{"compound": "tetragonal ZrHg2In", "space_group": "P4/mmm, tetragonal", "method": "DFT (r2SCAN)", "CIELAB lightness L*": 84, "a* value": -3, "b*": 6, "C* (CIELAB color)": 6}
{"compound": "monoclinic K3TlAc2O6", "space_group": "C2/m, monoclinic", "method": "DFT (r2SCAN)", "mean Bader basin volume V_Bader of K [Å³]": 19.8, "mean Bader basin volume V_Bader of Tl [Å³]": 17.8, "mean Bader basin volume V_Bader of Ac [Å³]": 22.3, "mean Bader basin volume V_Bader of O [Å³]": 17.0}
{"compound": "tetragonal TiSiO4", "space_group": "I-4m2, tetragonal", "method": "PBEsol+U", "static k value": 13.6, "experiment": "Ti0.5Si0.5O2 (alloy): static permittivity 23 (sol-gel film calcined at 600 C, 0.5 kHz to 13 MHz, approximate)"}
{"compound": "tetragonal NdMgSi2", "space_group": "I4_1/amd, tetragonal", "method": "DFT (r2SCAN)", "K_0 [GPa]": 78}
{"compound": "trigonal NaAgBaFeV2O8", "space_group": "P3m1, trigonal", "system": "+1% isotropic strain within the (0001) plane", "method": "LAK", "remark": "doubtful: a missing or small moment may come from starting with too little spin, or none", "calculated band gap [eV]": 1.72}
{"compound": "P-4m2 Ga2AsP(100) [zincblende (110)] on Pm-3m BaSnO3(100)", "method": "r²SCAN+rVV10 with HSE06 band edges", "valence band discontinuity ΔE_v (positive if higher in Ga2AsP) [eV]": 2.42, "conduction band discontinuity ΔE_c (positive if higher in Ga2AsP) [eV]": 1.60}
{"compound": "monoclinic Ag2FeSbO6", "space_group": "P2_1/c, monoclinic", "method": "r²SCAN+U", "electric field gradient (EFG) V_zz at silver nuclei [×10²¹ V/m²]": -12.0, "EFG asymmetry parameter η at the Ag site": 0.26, "electric field gradient (EFG) V_zz at iron nuclei [×10²¹ V/m²]": 4.17, "EFG asymmetry parameter η at the Fe site": 0.62, "electric field gradient (EFG) V_zz at antimony nuclei [×10²¹ V/m²]": 7.40, "EFG asymmetry parameter η at the Sb site": 0.57}
{"compound": "tetragonal Nd2Zr2O5S2", "space_group": "I4/mmm, tetragonal", "method": "hybrid DFT (HSE06)", "remark": "4f levels left out", "calculated smallest direct band-gap energy E_g,dir [eV]": 3.31}
{"compound": "hexagonal Cu3SeS", "space_group": "P6_3mc, hexagonal", "method": "DFT (r2SCAN)", "occupation n_3d per Cu atom": 9.7, "occupied Cu 3d band centre relative to E_F [eV]": -2.35, "occupation n_4p per Se atom": 4.9, "occupied Se 4p band centre relative to E_F [eV]": -4.22, "occupation n_3p per S atom": 4.9, "occupied S 3p band centre relative to E_F [eV]": -4.11}
{"compound": "triclinic K3Pb2Cl8", "space_group": "P-1, triclinic", "method": "r²SCAN+rVV10", "single-crystal elastic constant C11 [GPa]": 24.3, "single-crystal elastic constant C12 [GPa]": 6.8, "single-crystal elastic constant C13 [GPa]": 5.7, "single-crystal elastic constant C22 [GPa]": 20.4, "single-crystal elastic constant C23 [GPa]": 4.6, "single-crystal elastic constant C33 [GPa]": 8.5}
{"compound": "interface of Ge0.5Si0.5 with Si0.8125Ge0.0625Sn0.125, strained to Ge (001)", "method": "HSE06+SOC", "calculated band gap E_g of Ge0.5Si0.5 [eV]": 0.668}
{"compound": "monoclinic Cu2CdGeTeS3", "space_group": "Cm, monoclinic", "system": "T/K = 300", "method": "DFT (r2SCAN)", "upper cut-off frequency enclosing 50% of the integrated spectral thermal conductivity κ(ω) for 100 nm grains [cm⁻¹]": 40, "upper cut-off frequency enclosing 90% of the integrated spectral thermal conductivity κ(ω) for 100 nm grains [cm⁻¹]": 81}
{"compound": "monoclinic RuO4", "space_group": "C2/c, monoclinic", "system": "+1% isotropic strain within the (001) plane", "method": "rev-vdW-DF2", "CBM effective mass [m0]": 2.43}
{"compound": "Ca2Sc8N9", "space_group": "R-3m", "method": "DFT (r2SCAN)", "net spin moment [Bohr magnetons per atom]": 0.00}
{"compound": "hexagonal Dy(OH)3", "method": "r²SCANh", "remark": "4f moments left out", "net spin moment [Bohr magnetons per atom]": 0.00, "experiment": "net moment 1.37 μB/atom (along c, by magnetisation measurements, on a single crystal)"}
{"compound": "Tl2YNpSe4", "space_group": "P2/m", "method": "r²SCAN+rVV10", "energy offset ΔE to the next same-spin valence band [eV]": 0.30}
{"compound": "cubic KSrP", "space_group": "F-43m, cubic", "method": "PET-OMat-S (machine-learned potential)", "remark": "without LO-TO splitting", "top zone-centre optical mode [cm⁻¹]": 182}
{"compound": "orthorhombic RbAuPuS3", "space_group": "Cmcm, orthorhombic", "method": "r²SCAN+rVV10", "energy above the ground-state hull [meV per atom]": 0.0, "cohesive energy E_c [eV atom⁻¹]": 4.30, "density ρ [g/cm3]": 6.77, "formation energy E_f calculated with spin–orbit coupling (SOC) [eV atom⁻¹]": -1.374}
{"compound": "rhombohedral Sr3Sc4O9", "space_group": "R3, rhombohedral", "system": "point defect K_Sr (site 3 of 3), substitution level 1/6", "method": "r²SCAN+D3(BJ)-ATM", "net spin magnetic moment per cell [μB]": 1, "maximum spin magnetic moment on a single atom [μB]": 0.240}
{"compound": "orthorhombic TiW2C2", "space_group": "Immm, orthorhombic", "system": "lattice parameters set to TiV2C2 values", "method": "DFT (r2SCAN)", "electron-phonon interaction constant lambda": 0.829, "electron mean free path λ (300 K) [nm]": 3.382}
{"compound": "In6AlAs7", "space_group": "R3", "system": "(21-34) surface", "method": "r²SCAN+rVV10", "γ_surf [J/m²]": 0.73}
{"compound": "orthorhombic Mg3Ni2Ga9", "space_group": "Immm, orthorhombic", "method": "DFT (r2SCAN)", "hyperbolic window width [eV]": 0.00, "average imaginary part of the interband relative permittivity (800–2500 nm)": 46}
{"compound": "tetragonal LiRh2Be2", "space_group": "P4/mbm, tetragonal", "method": "DFT (r2SCAN)", "intensity reflection coefficient at 450 nm [%]": 49, "intensity reflection coefficient at 550 nm [%]": 47, "intensity reflection coefficient at 633 nm [%]": 49, "intensity reflection coefficient at 650 nm [%]": 51}
{"compound": "Y12O12(CN2)4TeSe", "space_group": "P2/m", "method": "DFT (r2SCAN)", "elastic shear modulus [GPa]": 32, "Young's modulus [GPa]": 88}
{"compound": "rhombohedral SrTl2O2", "space_group": "R-3m, rhombohedral", "system": "isolated sheet, 3 ML", "method": "MACE-MPA-0+D3(BJ) (machine-learned potential)", "cleavage energy [J/m²]": 0.37}
{"compound": "tetragonal CaAg2Al2", "space_group": "I4/mmm, tetragonal", "method": "DFT (r2SCAN)", "minimum silver–aluminum bond distance d_min [angstrom]": 2.61, "minimum calcium–silver bond distance d_min [angstrom]": 3.29}
{"compound": "orthorhombic K2LiSrCl5", "space_group": "Cmc2_1, orthorhombic", "method": "r²SCAN+rVV10", "avg. Bader charge (K) [e]": 0.86, "avg. Bader charge (Li) [e]": 0.90, "avg. Bader charge (Sr) [e]": 1.61, "avg. Bader charge (Cl) [e]": -0.85}
{"compound": "Zr3Ge", "space_group": "P42/n", "system": "(100) surface", "method": "r²SCAN+rVV10", "vacuum work function [eV]": 3.58}
{"compound": "KZnF3(100) on top of Cs2TeBr6(100)", "method": "r²SCAN+rVV10", "work of separation [J/m²]": 0.21, "shortest film–substrate distance [angstrom]": 3.20, "interface dipole [eV]": -0.19}
{"compound": "GaAl3N4", "space_group": "I-42m", "method": "hybrid DFT (HSE06)", "calculated widest gap in the density of states around E_F [eV]": 4.606, "calculated occupied-unoccupied gap [eV]": 4.606, "experiment": "GaAl3N4 (alloy, P63mc): band gap 5.2 eV (film, doped, 295 K, photoluminescence)"}
{"compound": "rhombohedral Y8CAs3Te4", "space_group": "R-3m, rhombohedral", "method": "r²SCAN+rVV10", "plasma energy [eV]": 3.31, "root-mean-square Fermi velocity [×10⁵ m/s]": 5.50, "figure of merit ρ_0λ [×10⁻¹⁶ Ω m²]": 25.7, "lowest Drude plasma frequency [eV]": 2.60, "largest principal plasma frequency [eV]": 3.62, "best-axis ρλ [×10⁻¹⁶ Ω m²]": 21.7}
{"compound": "monoclinic CsVP2S7", "space_group": "C2, monoclinic", "system": "point defect Sb_P, substitution level 1/6", "method": "SevenNet-l3i5 (machine-learned potential)", "substitutional energy [eV]": 0.57}